Simulation summary

HSE gives cubic AsCl6Cs3 [Fm-3m, No. 225] a calculated lowest direct bandgap of 4.27 eV. GGA-PBEsol predicts that scheelite-type barium tungstate [I41/a, No. 88] has a calculated VBM–CBM gap of 4.61 eV. HSE gives tetragonal gold tungsten telluride (Au2WTe4) [I-42m, No. 121] a calculated lowest direct bandgap of 0.92 eV. r²SCAN predicts that hexagonal Sc-Ni compound ScNi5 [P6/mmm, No. 191] has a maximum local moment m_max of 0.52 Bohr magnetons, a magnetisation μ0M of 0.30 T, a magnitude of the spin polarisation of the Fermi-level density of states of 50 % and an energy change from FM to the most stable non-FM ordering of 27 meV per magnetic atom. r²SCAN gives cubic tantalum nitride (Ta3N4) [I-43d, No. 220] a mass per unit volume of 14.45 g cm⁻³, an energy relative to competing phases of 484 meV atom⁻¹, a cohesive energy of 6.97 eV/atom and a DOS at EF of 0.78 per eV per atom. r²SCAN gives rhombohedral strontium nitride iodide [R-3m, No. 166] a K0 of 46 GPa. HSE03 gives cubic zinc sulfide a calculated VBM–CBM gap of 3.24 eV. When it is measured, the band gap is 3.67 eV (sphalerite). r²SCAN fit to orders predicts that orthorhombic vanadium phosphorus triselenide [Cmc21, No. 36] (transition: Néel) has a Néel temperature in the mean-field approximation from a fit to the energies of magnetic configurations of 709 K, a Curie-Weiss temperature from energy mapping of -840 K, a width of the magnon spectrum from mapping the energies of magnetic orders onto a spin model of 117 meV and a magnon speed from a fit to the energies of magnetic configurations of 50.6 km s⁻¹. r²SCAN+U gives FeO [I4/m] a mean atomic volume of 20.6 Å³ per atom. When FeO (R-3m) is measured, the volume is 10.04 Å³/atom (12 K, diffraction). PET-OMAD-S (machine-learned potential) predicts that tetragonal AlIn2P2Sb [I-4m2, No. 119] has a softest optical mode frequency at q = 0 (negative if unstable) of 35.21 1/cm, a Tr(κL)/3 at 300 K of 10.23 W m-1 K-1, a lattice thermal conductivity perpendicular to the c axis at 300 K of 12.48 W m-1 K-1 and a lattice thermal conductivity (κxx + κyy + κzz)/3 at 300 K with one isotope per element of 10.26 W m-1 K-1. GGA-PBE gives hexagonal BBa3BiO3 [P63/mmc, No. 194] a mass per unit volume of 5.50 g cm⁻³, an energy relative to competing phases of -36 meV atom⁻¹ and a cohesive energy of 5.23 eV/atom. LDA (VWN) predicts that antifluorite lithium telluride (+2.4% strain along [111], no Poisson relaxation) has a calculated VBM–CBM gap of 2.34 eV.